Calculated properties

* BaAu4 (space group C2/m): r2SCAN meta-GGA states at the Fermi level 0.25 per eV per atom
* HfTiCN (space group #109), on the lattice of HfZrCN: r2SCAN meta-GGA resistivity at 300 K 49 μΩ cm
* Sm2AlGe6 (space group #12): r2SCAN meta-GGA states at the Fermi level 0.24 per eV per atom
* BaAsSe3 (space group #14), O replacing Se, site 4e at 0.13 0.19 0.95: r2SCAN+rVV10 with HSE06 band edges (remark: further charges may be stable) transition level above valence band (+1/0) 0.04 eV, transition level below conduction band (+1/0) 2.38 eV
* melt-quenched amorphous Sn0.65Al0.26Mg0.09Ox: r2SCAN+rVV10 (remark: a learned potential made the glass) harmonic heat capacity (100 K) 0.163 J/(g K), harmonic heat capacity (150 K) 0.257 J/(g K), harmonic heat capacity (200 K) 0.334 J/(g K), harmonic heat capacity (250 K) 0.394 J/(g K), harmonic heat capacity (300 K) 0.438 J/(g K), harmonic heat capacity (400 K) 0.496 J/(g K)
* CaRu2GeAs (space group #107), +1% biaxial strain in the (100) plane: r2SCAN meta-GGA lattice constant c 10.20 Å, density 7.111 g/cm³, mean distance to the nearest neighbour 2.586 Å, shortest distance from Ge to its first shell of neighbours 2.420 Å, longest distance from Ge to its first shell of neighbours 2.732 Å, strain normal to the (100) plane -0.712 %
* Hf2Ni3Au (space group #99): r2SCAN meta-GGA resistivity times mean free path along worst axis 26.9 ×10⁻¹⁶ Ω m²
* La2AgAlS5 (space group #36): r2SCAN meta-GGA bulk modulus 66 GPa
* YPd4Ge12 (space group #204): r2SCAN meta-GGA field gradient Vzz (Y) 0.00 ×10²¹ V/m², field gradient Vzz (Pd) 2.42 ×10²¹ V/m², field gradient's asymmetry (Pd) 0.00, quadrupole coupling size (Pd) 38.6 MHz, highest NQR line (Pd) 11.6 MHz, field gradient Vzz (Ge) 4.48 ×10²¹ V/m²
* Pb5SSe2Te2 (space group I4mm), (010) surface, 9.3 Å film: r2SCAN meta-GGA surface energy 0.2 J/m²
* bixbyite indium(III) oxide, Sn replacing In paired with Zn replacing In: PBE0 transition level above valence band (+1/0) 0.88 eV
* copper(I) oxide (Cu2O) (space group #224), Al_{i} diffusion, cuprite, q=+1: r2SCAN meta-GGA (remark: The r2SCAN search in the smaller supercell gave a path whose top lies 0.6 eV above this path's highest saddle in that same cell; r2SCAN's barrier changed by +0.35 eV from the smaller supercell to the larger, so it may not be converged in the cell's size; In r2SCAN a form with the displaced host atom further from the guest, or the host further rearranged, lies up to 0.2 eV below the lowest compact form) migration barrier (in all three dimensions) 0.63 eV
* Pt6Ga8Ge (space group R-3): DFT (PBEsol) elastic constant C33 233.9 GPa, elastic constant C44 51.18 GPa, Poisson's ratio (Hill average) 0.369, longitudinal speed of sound in a polycrystal 4.158 km/s, transverse speed of sound in a polycrystal 1.896 km/s, elastic Debye temperature 250.5 K
* Y3CS2 (space group #12): r2SCAN meta-GGA wavelength (dip in reflectance) 740 nm, reflectance (dip in reflectance) 8 %
* brown phase BaNd2CuO5: r2SCANh volume 15 Å³ per atom [measured: volume 14.49 Å³/atom (diffraction)]
* CdSnAsP (space group I212121): HSE06 with spin–orbit coupling undoped Seebeck coefficient with scattering by density of states (600 K) -617 μV/K, undoped Seebeck coefficient with scattering by density of states (900 K) -398 μV/K
* MgPtAl3 (space group #62): r2SCAN meta-GGA unscreened plasma energy of free electrons 4.33 eV, least unscreened plasma energy over polarisations 3.27 eV, lowest plasmon 16.40 eV, plasmonic quality −ε1/ε2 at 633 nm 0.31, sunlight absorbed by an opaque piece 31 %, daylight through a 10 nm film 16 %
* RbPrO2 (space group #166): PBEsol+U+SOC largest spin moment on one atom 1.864 μB, largest orbital moment on one atom, in size 1.013 μB
* YZn4Ga3 (space group #123): r2SCAN meta-GGA reflectance (450 nm) 58 %, reflectance (550 nm) 56 %, reflectance (633 nm) 50 %, reflectance (650 nm) 48 %
* Ag4BiF7 (space group #12): r2SCAN with spin–orbit coupling valence spin splitting 0.00 meV, valence spin splitting coefficient α 0.00 eV Å, conduction spin splitting 0.00 meV, conduction spin splitting coefficient α 0.00 eV Å
* Li3Ba2NbN4 (space group C2/c), (10-1) surface, ending in Ba over N, from the bulk band edges: HSE06 hybrid DFT surface ionization energy 2.3 eV
* cubic NbRuSb(100)/hexagonal GdInO3(10-10) stack: r2SCAN+rVV10 with HSE06 band edges (remark: 4f levels left out) valence offset (film less substrate) 2.52 eV, conduction offset (film less substrate) -0.03 eV
* Tl2BeCl4 (space group Pnma), carriers: electrons: HSE06 hybrid DFT electron mass in HSE06, in the lightest direction 1.28 mₑ, electron mass in HSE06, in the heaviest direction 3.88 mₑ, assured density-of-states mass of the electrons in HSE06 2.35 mₑ, complexity factor of the electrons in HSE06 2.1, assured complexity factor of the electrons in HSE06 1.3, least vertical distance from the electrons' band to the next, near its edge, in HSE06 0.00 eV
* Sr3CaO4 (space group #221): r2SCAN meta-GGA lowest optical phonon at the zone centre (negative if imaginary) 87.29 cm⁻¹
* Zr5N2 (space group #15): r2SCAN meta-GGA energy of formation -1.2 eV per atom
* Sr3Ag4Sn4 (space group #71): r2SCAN meta-GGA reflectance (450 nm) 46 %, reflectance (550 nm) 43 %, reflectance (633 nm) 38 %, reflectance (650 nm) 38 %
* Ti(SeO3)2 (space group R3): r2SCAN+rVV10 gap slope with pressure -92.5 meV/GPa, calculated gap slope with log volume 2.53 eV, calculated least direct gap slope with log volume 1.90 eV, hydrostatic bulk modulus 27.3 GPa
* ScPtRhZn (space group I-4m2): r2SCAN meta-GGA calculated band gap 0.0 eV
* Sr3Mg2Cu2As4 (space group #164), self-trapped electron polaron: r2SCAN meta-GGA (remark: no self-trapped carrier was found) trapping energy 0.00 eV
* Rb2LiScBr6 (space group #225): HSE06 hybrid DFT calculated band gap 4.3 eV
* Sr3CdO4 (space group #65): r2SCAN+rVV10 shear modulus 52 GPa, Young's modulus 134 GPa
* Ni5ZnGa2(110) slab (space group #65), no spin: r2SCAN meta-GGA work function 4.3 eV